Computed values

DFT (r2SCAN) gives GdPd3 in Pm-3m, no. 221 a wavelength of the reflectance dip of 660 nm and a reflectance at the dip minimum of 39 %. hybrid DFT (HSE06) gives BiOPPb4 in I4mm, no. 107 a volume per atom of 27.6 Å³/atom. DFT (r2SCAN) gives AuGePd5 in P4/mmm, no. 123 an occupation n_4p per Ge atom of 2.5 and a Ge 4p-band center vs. EF (occupied states) of -4.36 eV. TM gives CoCu7 in Fm-3m (remark: not the ground state) a mean density of states in a window of roughly ±0.2 eV centred on EF of 0.418 states/eV per atom, a spin polarization near EF of -30.54 % and a maximum site-projected spin moment of 1.513 μB. r2SCAN+U+rVV10 predicts that Magnéli phase O7V4 has a volume per atom of 10.1 Å³/atom. As measured, it has a volume of 10.04 Å³/atom (diffraction). DFT (r2SCAN) predicts that Fe6GeIr in P4/mmm, no. 123 has a N_3d(EF) of Fe in states/(eV·Fe atom) of 0.62, a N_5d(EF) of Ir in states/(eV·Ir atom) of 0.30, a N_4s(EF) of Ge in states/(eV·Ge atom) of 0.062 and a N_4p(EF) of Ge in states/(eV·Ge atom) of 0.26. r2SCAN+rVV10 gives a neutral Pt-on-La antisite in La2NiPtO6 in C2/m (30-atom cell) (remark: not the ground state) a maximum site-projected spin moment of 1.634 μB. r2SCAN0 gives tetragonal AgTe2Tm (remark: 4f moments left out) a net magnetization of 0.00 Bohr magnetons per atom. DFT (r2SCAN) predicts that h-InO3Tb has a Fröhlich coupling constant α for electrons of 1.50, a polaron binding energy E_pol (electron) of 98 meV, an e⁻ polaron eff. mass of 0.51 m_e and an average LO phonon energy of 64 meV. DFT (r2SCAN) predicts that ScNb2Pd9 in I4/mmm has an average Bader volume per Sc atom of 10.1 Å³, an average Bader volume per Nb atom of 12.8 Å³ and an average Bader volume per Pd atom of 16.7 Å³. hybrid DFT (HSE06) predicts that the Si_N-H_i complex in beta-N4Si3 has a pair binding energy (Si_N¹⁺ + H_i¹⁺ → (Si_N–H_i)²⁺, energy released on pairing) of -0.67 eV, a pair binding energy (Si_N¹⁻ + H_i¹⁺ → (Si_N–H_i)⁰, energy released on pairing) of 2.24 eV and a pair binding energy (Si_N¹⁻ + H_i¹⁻ → (Si_N–H_i)²⁻, energy released on pairing) of -0.07 eV. DFT (r2SCAN) predicts that fersmite (CaNb2O6) has a shear modulus of 54.8 GPa, an elastic modulus (E) of 141 GPa, a Poisson's ratio ν of 0.28, a density ρ of 4.72 g/cm3, a K of 99.8 GPa and an elastic anisotropy (universal index) of 0.45. Experimentally, CaNb2O6 (Pbcn) has a density of 4.79 g/cm³ (fersmite, natural mineral, about 6 wt% rare-earth oxides and 2 wt% TiO2). r2SCAN+U predicts that BaFeO4Sr in Cmcm, no. 63 has an elastic tensor component C11 of 215 GPa, an elastic tensor component C12 of 73.3 GPa, an elastic tensor component C13 of 48.4 GPa, an elastic tensor component C22 of 184 GPa, an elastic tensor component C23 of 71.9 GPa and an elastic tensor component C33 of 214 GPa. HSE06 + SOC predicts that electrons in Ca4Hf4O11 in Pm has a (PF/τ)_max (300 K) of 5.3 ×10¹⁰ W/(m K² s), a (PF/τ)_max (600 K) of 14 ×10¹⁰ W/(m K² s) and a (PF/τ)_max (900 K) of 23 ×10¹⁰ W/(m K² s). r2SCAN+rVV10 predicts that C4H11B10ClNO3Re in P1, no. 1 has an average net Bader charge per Cl atom of -0.73 e. r2SCAN+rVV10 gives C5H12Br3Cu2N in P-1 a formation energy relative to the convex hull of 60 meV per atom, a cohesive energy of the solid of 3.93 eV/atom and a density ρ of 2.93 g/cm3. DFT (r2SCAN) gives the (110) facet of Cu2S2SiTe2Zn in C2, no. 5 (outermost layer a half layer of Zn, subsurface Te, from the bulk band edges) a surface EA of 3.39 eV. DFT (r2SCAN) gives CuPd9Ti2 in P4/mmm, no. 123 a principal component of the electric field gradient at the titanium site of -0.06 ×10²¹ V/m², a ηQ(Ti) of 0.00, a modulus of the titanium nuclear quadrupole coupling e²Qq/h of 0.362 MHz, a maximum titanium nuclear quadrupole resonance (NQR) frequency of 0.078 MHz, a principal component of the electric field gradient at the copper site of 0.84 ×10²¹ V/m² and a ηQ(Cu) of 0.00. r2SCAN+rVV10 predicts that C10H8Br2CdI2N2 in P21/c, no. 14 has an occupation n_2p per N atom of 3.6, a band center ε_2p − E_VBM of occupied N states of -4.86 eV, an occupation n_1s per H atom of 0.7, a band center ε_1s − E_VBM of occupied H states of -6.63 eV, an occupation n_4d per Cd atom of 10 and a band center ε_4d − E_VBM of occupied Cd states of -7.54 eV. r2SCAN+U+rVV10 gives Cl5CoRb3 in I4/mcm, no. 140 a calculated energy gap of 3.58 eV. LAK predicts that NaCaP in P-62m has a calculated direct gap Eg^dir of 2.01 eV. PET-OMat-S (machine-learned potential) predicts that As5Ga4In in I-4m2, no. 119 has a lowest zone-center optical phonon frequency (negative if imaginary) of 45.91 cm⁻¹. r2SCAN+rVV10 gives Sb2Se5Sn2 in P-3m1, no. 164 an average phonon frequency ⟨ω⟩ of 98 cm⁻¹, a Debye characteristic temperature from the first moment of the phonon spectrum of 187 K, a width of the widest forbidden frequency range between phonon bands of 0 cm⁻¹, a zero-point energy of 18.1 meV per atom and a specific heat at constant volume at 298 K of 0.251 J/(g K). r2SCAN+U gives La3Fe2Cr2CmO12 in Pmm2, no. 25 a largest sphere-integrated spin magnetisation of 6.53 μB.